{"compound": "Mg6LaSc", "space_group": "P4/mmm", "method": "DFT-r2SCAN", "unit-cell parameter a [Å]": 5.163, "length of lattice vector c [Å]": 7.362, "density ρ [g/cc]": 2.790, "⟨dNN⟩ [Å]": 3.132}
{"compound": "CrSb2", "space_group": "Pnnm", "method": "rev-vdW-DF2", "unit-cell parameter a [Å]": 6.011, "unit-cell parameter b [Å]": 6.871, "length of lattice vector c [Å]": 3.300, "measured": "a = 6.034, b = 6.866, c = 3.266 Å (polycrystal, X-ray diffraction, on the paper's own axes)"}
{"compound": "In3Te4", "space_group": "R-3m", "system": "Pd substituting for In (site 1 of 2), 1 in 12", "method": "r²SCAN+rVV10", "unit-cell parameter a [Å]": 4.240, "length of lattice vector c [Å]": 40.81, "average distance from the impurity site to the 6 nearest atoms [Å]": 2.807, "atomic volume change ΔΩ/Ω0 [%]": -2.150}
{"compound": "AgCuInGaTe4", "space_group": "I-4", "method": "DFT-r2SCAN", "unit-cell parameter a [Å]": 6.292, "length of lattice vector c [Å]": 12.33, "density ρ [g/cc]": 5.896, "⟨dNN⟩ [Å]": 2.646}
{"compound": "RuAg2O2F4", "space_group": "C2/m, monoclinic", "system": "-1% biaxial strain in the (010) plane", "method": "DFT-r2SCAN", "unit-cell parameter a [Å]": 9.740, "unit-cell parameter b [Å]": 5.770, "length of lattice vector c [Å]": 5.383, "density ρ [g/cc]": 5.440, "⟨dNN⟩ [Å]": 1.925, "d_min(F–first shell) [Å]": 1.978}
{"compound": "KGeCl3", "space_group": "P21/m, monoclinic", "system": "Sb-on-Ge substitution (Sb(Ge)), 1 in 6", "method": "DFT-HSE06", "unit-cell parameter a [Å]": 5.730, "unit-cell parameter b [Å]": 7.129, "length of lattice vector c [Å]": 8.263, "average distance from the impurity site to the 3 nearest atoms [Å]": 2.590, "atomic volume change ΔΩ/Ω0 [%]": 2.465}
{"compound": "lead zirconium oxide (PbZrO3)", "space_group": "Cm, monoclinic", "method": "DFT-PBEsol", "unit-cell parameter a [Å]": 8.330, "unit-cell parameter b [Å]": 8.219, "length of lattice vector c [Å]": 4.185, "density ρ [g/cc]": 8.032, "⟨dNN⟩ [Å]": 2.110, "conventional unit cell angle β [°]": 90.59, "measured": "PbZrO3 (Pbam): density 8.3 g/cm³"}
{"compound": "Heusler Co2MnSi", "method": "rVV10", "unit-cell parameter a [Å]": 5.648, "measured": "a = 5.67 Å (L21)"}
{"compound": "Sc2SbO2", "space_group": "I4/mmm", "method": "DFT-r2SCAN", "unit-cell parameter a [Å]": 3.625, "length of lattice vector c [Å]": 12.59}
{"compound": "cobalt palladium germanide (CoPdGe4)", "space_group": "R-3m, rhombohedral", "system": "-2% biaxial strain in the (0001) plane", "method": "DFT-r2SCAN", "unit-cell parameter a [Å]": 3.960, "length of lattice vector c [Å]": 21.55, "density ρ [g/cc]": 7.760, "⟨dNN⟩ [Å]": 2.446, "d_min(Co–first shell) [Å]": 2.405, "maximum first-shell Co–neighbour separation r_max [Å]": 2.443}
{"compound": "Zr-Ir-In compound ZrIr2In", "space_group": "P4/mmm, tetragonal", "method": "DFT-r2SCAN", "unit-cell parameter a [Å]": 4.324, "length of lattice vector c [Å]": 3.666}
{"compound": "zirconium cobalt germanide (Zr4Co7Ge6)", "space_group": "Im-3m, cubic", "system": "Ir-on-Co substitution (Ir(Co)) (6-fold site), 1 in 14", "method": "DFT-r2SCAN", "unit-cell parameter a [Å]": 7.847, "average distance from the impurity site to the 6 nearest atoms [Å]": 2.559, "atomic volume change ΔΩ/Ω0 [%]": 0.829}
{"compound": "Cs2MoBr6", "space_group": "Fm-3m", "method": "DFT-r2SCAN", "unit-cell parameter a [Å]": 10.82, "measured": "a = 10.7 Å (cubic)"}
{"compound": "Ge3PO4F3", "space_group": "R3, rhombohedral", "method": "r²SCAN+rVV10", "unit-cell parameter a [Å]": 11.27, "length of lattice vector c [Å]": 4.495, "density ρ [g/cc]": 3.728, "⟨dNN⟩ [Å]": 1.727}
{"compound": "Mg4SeTe3", "space_group": "I-42m, tetragonal", "system": "-1.6% biaxial strain in the (001) plane", "method": "DFT-r2SCAN", "unit-cell parameter a [Å]": 6.237, "length of lattice vector c [Å]": 12.91, "density ρ [g/cc]": 3.697, "⟨dNN⟩ [Å]": 2.664, "d_min(Mg–first shell) [Å]": 2.594, "maximum first-shell Mg–neighbour separation r_max [Å]": 2.793}
{"compound": "V-Rh-Pd compound V6RhPd", "space_group": "Pm-3, cubic", "method": "DFT-r2SCAN", "unit-cell parameter a [Å]": 4.762}
{"compound": "hafnium germanide (Hf3Ge2)", "space_group": "P4/mbm, tetragonal", "method": "vdW-DF2", "unit-cell parameter a [Å]": 7.310, "length of lattice vector c [Å]": 3.771, "measured": "a = 7.06, c = 3.72 Å (U3Si2 type)"}
{"compound": "titanium oxide (Ti6O)", "space_group": "P-31m, trigonal", "method": "DFT-r2SCAN", "unit-cell parameter a [Å]": 5.102, "length of lattice vector c [Å]": 4.728, "density ρ [g/cc]": 4.723, "⟨dNN⟩ [Å]": 2.088, "measured": "a = 5.13, c = 4.74 Å (diffraction)"}
{"compound": "VRu2Si", "space_group": "Fm-3m", "system": "at 5 GPa", "method": "DFT-r2SCAN", "remark": "not the ground state", "unit-cell parameter a [Å]": 5.865, "density ρ [g/cc]": 9.257, "⟨dNN⟩ [Å]": 2.540, "d_min(V–first shell) [Å]": 2.540, "maximum first-shell V–neighbour separation r_max [Å]": 2.540, "volumetric change [%]": -1.718}
{"compound": "scandium niobium oxide (ScNbO4)", "space_group": "C2/c, monoclinic", "method": "DFT-HSE06", "unit-cell parameter a [Å]": 6.803, "unit-cell parameter b [Å]": 10.57, "length of lattice vector c [Å]": 4.932, "density ρ [g/cc]": 5.115, "⟨dNN⟩ [Å]": 1.919, "conventional unit cell angle β [°]": 132.3}
{"compound": "hcp Sc", "space_group": "P63/mmc", "method": "r²SCANh", "unit-cell parameter a [Å]": 3.286, "length of lattice vector c [Å]": 5.349, "measured": "a = 3.31, c = 5.27 Å (293 K)"}
{"compound": "MgScCuZn", "space_group": "F-43m", "method": "DFT-r2SCAN", "unit-cell parameter a [Å]": 6.438, "density ρ [g/cc]": 4.933, "⟨dNN⟩ [Å]": 2.788}
{"compound": "Hf2ZrSeTe5", "space_group": "P3m1", "system": "at 2 GPa", "method": "r²SCAN+D3(BJ)", "unit-cell parameter a [Å]": 3.881, "length of lattice vector c [Å]": 19.34, "density ρ [g/cc]": 7.665, "⟨dNN⟩ [Å]": 2.822, "d_min(Se–first shell) [Å]": 2.667, "maximum first-shell Se–neighbour separation r_max [Å]": 2.667}
{"compound": "WCl6", "space_group": "R-3", "method": "DFT-r2SCAN", "unit-cell parameter a [Å]": 6.255, "length of lattice vector c [Å]": 17.117, "measured": "a = 6.1, c = 16.71 Å (α)"}
{"compound": "Al4BP5", "space_group": "R3m, rhombohedral", "method": "DFT-r2SCAN", "unit-cell parameter a [Å]": 3.752, "length of lattice vector c [Å]": 46.40, "density ρ [g/cc]": 2.409, "⟨dNN⟩ [Å]": 2.250}
{"compound": "Y-Co-Zn compound Y4Co3Zn", "space_group": "Pmm2, orthorhombic", "system": "+1% biaxial strain in the (010) plane", "method": "DFT-PBEsol", "unit-cell parameter a [Å]": 4.003, "unit-cell parameter b [Å]": 3.923, "length of lattice vector c [Å]": 10.36, "density ρ [g/cc]": 6.101, "⟨dNN⟩ [Å]": 2.593, "d_min(Y–first shell) [Å]": 2.790}